At the PBEsol + SOC level, BaIrAl2 (Cmcm) shows a Drude plasma energy of 3.2 eV, a r.m.s. band velocity at the Fermi level of 0.43 ×10⁶ m/s, an electronic density of states N(E_F) for both spin directions of 0.49 per eV per atom, a λ of 0.42, an electron–phonon transport coupling constant λ_tr of 0.42 and a λ_tr-weighted median phonon energy of 12 meV.
At the r2SCAN level, antifluorite diiridium phosphide shows a Drude plasma energy of 7.9 eV, a r.m.s. band velocity at the Fermi level of 1.17 ×10⁶ m/s, an electronic density of states N(E_F) for both spin directions of 0.25 per eV per atom, a λ of 0.25, an electron–phonon transport coupling constant λ_tr of 0.22 and a λ_tr-weighted median phonon energy of 16 meV.
At the PBEsol + SOC level, IrSn2 (Fm-3m) shows a Drude plasma energy of 5.4 eV, a r.m.s. band velocity at the Fermi level of 0.71 ×10⁶ m/s, an electronic density of states N(E_F) for both spin directions of 0.47 per eV per atom, a λ of 0.47, an electron–phonon transport coupling constant λ_tr of 0.46 and a λ_tr-weighted median phonon energy of 13 meV.
According to PBEsol + SOC, Y2PdPt3Al2 (P3m1) has a ħω_p,a of 4.7 eV and a plasma energy along the c axis of 3.2 eV.
At the r2SCAN level, Y6ScSe8 (Fm-3m) shows a Drude plasma energy of 4.2 eV, a r.m.s. band velocity at the Fermi level of 0.66 ×10⁶ m/s, an electronic density of states N(E_F) for both spin directions of 0.39 per eV per atom, a λ of 0.42, an electron–phonon transport coupling constant λ_tr of 0.58 and a λ_tr-weighted median phonon energy of 13 meV.
According to r2SCAN, SnNb3S6 (P6322) has a ħω_p,a of 2.7 eV and a plasma energy along the c axis of 0.73 eV.
According to PBEsol + SOC, monoclinic niobium ditelluride has a Drude plasma energy of 2.1 eV, a r.m.s. band velocity at the Fermi level of 0.34 ×10⁶ m/s, a logarithmic average phonon frequency ω_log of 10 meV, an Allen–Dynes root-mean-square phonon frequency ω_2 of 14 meV, a λ⟨ω²⟩ of 73 meV² and a median phonon energy weighted by α²F(ω)/ω of 10 meV.
At the r2SCAN level, SmPd2Al3 (P6/mmm) shows a Drude plasma energy of 5.5 eV, a r.m.s. band velocity at the Fermi level of 0.72 ×10⁶ m/s, an electronic density of states N(E_F) for both spin directions of 0.39 per eV per atom, a λ of 0.42, an electron–phonon transport coupling constant λ_tr of 0.42 and a λ_tr-weighted median phonon energy of 14 meV.
According to PBEsol + SOC, Ir2HfAl (I4/mmm) has a Drude plasma energy of 5.1 eV, a r.m.s. band velocity at the Fermi level of 0.85 ×10⁶ m/s, an electronic density of states N(E_F) for both spin directions of 0.21 per eV per atom, a λ of 0.24, an electron–phonon transport coupling constant λ_tr of 0.29 and a λ_tr-weighted median phonon energy of 10 meV.
According to r2SCAN, BaPtSi3 (I4mm) has a Drude plasma energy of 4.7 eV, a r.m.s. band velocity at the Fermi level of 0.71 ×10⁶ m/s, a logarithmic average phonon frequency ω_log of 21 meV, an Allen–Dynes root-mean-square phonon frequency ω_2 of 26 meV, a λ⟨ω²⟩ of 350 meV² and a median phonon energy weighted by α²F(ω)/ω of 24 meV.
At the r2SCAN level, SrAu3In3 (Pmmn) shows a ħω_p,a of 5.3 eV, an ω_p (E ∥ b) of 4.7 eV and a plasma energy along the c axis of 4.3 eV.
According to PBEsol + SOC, 1T-palladium ditelluride has a Drude plasma energy of 5.3 eV, a r.m.s. band velocity at the Fermi level of 0.71 ×10⁶ m/s, a logarithmic average phonon frequency ω_log of 11 meV, an Allen–Dynes root-mean-square phonon frequency ω_2 of 12 meV, a λ⟨ω²⟩ of 82 meV² and a median phonon energy weighted by α²F(ω)/ω of 11 meV. In experiments on it, the plasma energy is 4.5 eV (roughly, in the basal plane, at a low temperature, from the optical conductivity's spectral weight, on a single crystal).